Calculated properties

an optimally tuned hybrid with spin-orbit coupling run on ullmannite-type IrBiSe finished: theoretical electronic band gap = 0.83 eV
HSE06 hybrid DFT run on C₁₀H₂₄N₂O₄ in C2/m finished: theoretical electronic band gap = 5.36 eV
HSE06 hybrid DFT run on Cu(H2PO2)2 in Pbca finished: theoretical electronic band gap = 4.27 eV
HSE06 hybrid DFT run on Zn₂CuCsCl₆ in C2/c finished: theoretical electronic band gap = 4.10 eV
HSE06 hybrid DFT run on AlIn₂Mg₄Ag₃S₁₀ in C2 finished: theoretical electronic band gap = 2.43 eV
r2SCAN+U+rVV10 run on CoCsSbCl₆ in P312 finished: theoretical electronic band gap = 2.57 eV
r2SCAN+rVV10 run on Rb2LiLaBr6 in P21/c finished: theoretical electronic band gap = 4.54 eV
r2SCAN+D3(BJ)+SOC run on TeO3 in Pnnm finished: theoretical electronic band gap = 1.53 eV [expt.: TeO3 (R-3c): optical gap = 3.1 eV (at an unstated temperature, by diffuse reflectance)]